Simulation summary

## CoNiAgIr (space group Pmm2), [010] axis strained uniaxially by -1%
DFT-PBEsol results
lowest q = 0 optical phonon frequency ν<sub>opt</sub> (minus sign if imaginary): 99.64 cm⁻¹

## MoPd<sub>4</sub> (space group I4/m)
DFT (r2SCAN) results
electronic DOS at the Fermi energy: 0.89 per eV per atom

## BaAu<sub>2</sub>SiSe<sub>4</sub> (space group I222)
hybrid DFT (HSE06) results
computed energy gap: 1.36 eV

## Ba<sub>3</sub>SrBe<sub>2</sub>O<sub>6</sub> (space group P-3m1)
r2SCAN with spin–orbit coupling results
valence-band spin-splitting energy: 0.00 meV
α (VB spin splitting): 0.00 eV Å
spin splitting Δ<sub>CB</sub>: 0.00 meV
spin-splitting parameter α of the conduction band: 0.00 eV Å

## CdUO4 (space group Cmmm), at 600 K
DFT (r2SCAN) results
phonon thermal conductivity in the a direction inside one 100 nm grain: 3.7 W m-1 K-1
lattice contribution to the thermal conductivity along b within one grain of size 100 nm: 2.4 W m-1 K-1
κ<sub>L</sub> along c in a single 100 nm grain: 5.0 W m-1 K-1

## TaPd<sub>2</sub> (space group Immm), [001] axis strained uniaxially by -0.75%
DFT-PBEsol results
computed energy gap: 0.00 eV

## HfSn (space group P2<sub>1</sub>3)
DFT (r2SCAN) results
atomic volume: 22.5 Å³/atom
experimental value: volume = 21.88 Å³/atom (diffraction)

## CaMnCoSi<sub>2</sub> (space group I-4m2)
DFT (r2SCAN) results
saturation magnetization: 0.36 T
spin polarization at the Fermi level: 7 %